DFT results

DFT (PBEsol) gives the (110) face of tetragonal CoIrGe2 (P4/mmm) (t_film = 6.2 Å) a calculated band gap of 0.0 eV.
r2SCAN meta-GGA predicts that monoclinic PZT 75/25 (Pm) has a highest polar longitudinal frequency of 774 cm-1.
DFT (PBEsol) gives Ba3P2O8 (R-3m) a volume of 14 Å³/atom. In experiments on it, the volume is 14.54 Å³/atom (diffraction).
r2SCAN with HSE06 band edges gives Mo5Si3 deposited on InAlP2 (110) (remark: this method failed its lab check) an electron barrier of 0.95 eV and a hole barrier of 1.29 eV.
r2SCAN+rVV10 gives monoclinic Ba3Si2As4 (C2/c) (T/K = 300) a lattice thermal conductivity of 1.4 W/(m K), an isotopically pure lattice thermal conductivity of 1.4 W/(m K), a lattice thermal conductivity in 100 nm grains of 1.0 W/(m K), a lattice thermal diffusivity of 1.1 mm²/s, an isochoric heat capacity of 1.28 MJ/(m³ K) and a heat capacity weighted anharmonic linewidth percent of frequency of 1.7.
r2SCAN meta-GGA gives monoclinic Zn2Ca3Ge2 (C2/m) (remark: metallic, and in good metals electrons carry most of the heat) a bulk over shear modulus of 1.51, a longitudinal sound speed of 4.70 km/s, a transverse sound speed of 2.79 km/s, a mean sound speed of 3.09 km/s, a Debye temperature of 322 K and a minimum lattice thermal conductivity of 0.70 W/(m K).
r2SCAN+rVV10 gives monoclinic Cs2SiTeSeS (C2/m) a band centre from the valence band top (filled shells, Te 5p) of -0.96 eV, an electrons per atom (filled shells, Se 4p) of 4.9, a band centre from the valence band top (filled shells, Se 4p) of -1.55 eV, an electrons per atom (filled shells, S 3p) of 4.7 and a band centre from the valence band top (filled shells, S 3p) of -3.26 eV.
HSE06 hybrid DFT gives triclinic MgMoO4·H2O (P-1) an electronic permittivity of 2.77, a refractive index of 1.67, a birefringence of 0.043, a reflectance below the gap of 0.062 and an electronic polarisability of 9.39 Å³ per formula unit.
r2SCAN meta-GGA predicts that W8NbMo (P-1) (-3% biaxial strain in the (001) plane) has a lowest optical phonon at the zone centre (negative if imaginary) of 141.5 cm⁻¹.
r2SCAN+SOC predicts that holes in zinc-blende HgSe (F-43m) (remark: The undoped crystal's own electrons and holes change the coefficient by 10 μV/K or more up to 10¹⁹ per cm³ at 300 K, up to 10²⁰ at 600 K and up to 10²⁰ at 900 K, and the second set's often at heavier doping and lower temperature too. Those values, of which some even have their sign reversed, hang on the overlap, and on giving electrons and holes the same relaxation time. r2SCAN can close a real gap. HSE06 gives these bands no gap) has a highest power factor over relaxation time (with a coefficient of at least 100 microvolt per K, 300 K) of 5.8 ×10¹⁰ W/(m K² s) and a highest power factor over relaxation time (with a coefficient of at least 100 microvolt per K, 600 K) of 29 ×10¹⁰ W/(m K² s).
r2SCAN+rVV10 gives NbP (103) (I41md)/CaF2 (111) (Fm-3m) a shortest distance across of 2.10 Å and an interface dipole of 1.26 eV.
r2SCAN meta-GGA predicts that Cr5Ge3C (P63/mcm) has a site moments (Ge) of -0.10 μB.